r2SCAN+rVV10 gives monoclinic C5H3CuIN3S in P2_1/c, monoclinic a Cu 3d PDOS per atom integrated over occupied states of 9.7, a Cu 3d-band center vs. VBM (occupied states) of -1.49 eV, a C 2p PDOS per atom integrated over occupied states of 2.3, a C 2p-band center vs. VBM (occupied states) of -6.22 eV, a N 2p PDOS per atom integrated over occupied states of 3.4 and a N 2p-band center vs. VBM (occupied states) of -5.41 eV.
hybrid DFT (HSE06) gives monoclinic C6H12F6N2OSi in P2_1, monoclinic a computed min. direct gap of 5.87 eV and a computed SOC-corrected band gap of 5.85 eV.
r2SCAN+rVV10 gives C4H7InO5 in Cmcm an atomic volume of 10.2 Å³ per atom.
r2SCAN+U and HSE06 predicts that BaLuCuFeO5 in P4mm has a highest electromechanical coupling k² in the thickness-shear mode of 15.4 %, a maximum clamped-film piezoelectric constant e31,f of 1.44 C/m² and a maximum energy harvesting figure of merit of 9.7 GPa.
r2SCAN with HSE06 band edges predicts that Mo on the Al site (Mo(Al)) in orthorhombic Al2Mo3O12 has an unpaired-spin count for q = +3 of 0.00, an unpaired-spin count for q = +2 of 1, an unpaired-spin count for q = +1 of 2, an unpaired-spin count for q = 0 of 3, an unpaired-spin count for q = -1 of 2 and an unpaired-spin count for q = -2 of 1.
r2SCAN+rVV10 predicts that monoclinic CsRb2AlS3 in C2/m, monoclinic has an effective mass of electrons at an angle of 8° to [101] of 0.33 mₑ, an effective mass of electrons along the crystallographic b axis of 0.36 mₑ and an effective mass of electrons at an angle of 4° to [10−1] of 0.40 mₑ.
r2SCAN with HSE06 band edges predicts that Sr-site Dy (Dy(Sr)) in monoclinic Sr5Ga6O14 in P2_1/c, monoclinic (4e site at (0.16, 0.09, 0.47), most favorable growth conditions for the defect) has a formation energy E_f of the defect with charge +1 for a Fermi level at the top of the valence band of -2.60 eV and a formation energy E_f of the defect with charge -1 for a Fermi level at the top of the valence band of 6.58 eV.
r2SCAN+rVV10 gives a neutral Al-site vacancy (V(Al)) in tetragonal AgCd2AlSe4 in I-42m, tetragonal (Al-rich chemical potentials) an unrelaxed formation energy E_f of 5.70 eV and a ΔM_net of 1 Bohr magnetons.
r2SCAN+U predicts that rhombohedral Fr2NaMo3F12 in R-3m, rhombohedral has a formation energy from the elements of -2.90 eV per atom.
hybrid DFT (HSE06) predicts that a neutral N-site vacancy (V(N)) (site 3 of 6) in trigonal W5MoN6 in P3m1, trigonal (relative to the pure elements, supercell of 48 atoms) (remark: doubtful: it includes the strain energy of another functional's geometry) has an E_f of 1.29 eV.
When KTaO3 (Pm-3m) is measured, the band gap is 3.6 eV (powder, diffuse reflectance absorption spectroscopy). rev-vdW-DF2 predicts that cubic KTaO3 in Pm-3m, cubic has a computed bandgap energy of 2.16 eV.
r2SCAN+rVV10 gives Pt (100) [Fm-3m] deposited on Ba2PdF6 (100) [Cmce] (remark: this method failed a lab check: work of separation) a work of separation of 0.822 J/m2.
r2SCAN+rVV10 predicts that cubic Sr6Sn2NSe in Fm-3m, cubic has a shear modulus μ of 24.4 GPa, a modulus of elasticity of 60.7 GPa, a lateral contraction ratio ν of 0.25, a density of 4.34 g/cm3, a bulk modulus of 39.7 GPa and a universal anisotropy index (5G_V/GR + KV/KR − 6) of 0.27.
r2SCAN+rVV10 predicts that Ba7In3O2 in I4/mmm has a shear modulus μ of 15 GPa and a modulus of elasticity of 39 GPa.
DFT (r2SCAN) gives orthorhombic ThRe4P2 in Cmmm, orthorhombic a maximum ρλ over the transport axes of 65.6 ×10⁻¹⁶ Ω m².
hybrid DFT (HSE06) gives rhombohedral MoZnO2 in R-3m, rhombohedral a computed bandgap energy of 0.00 eV.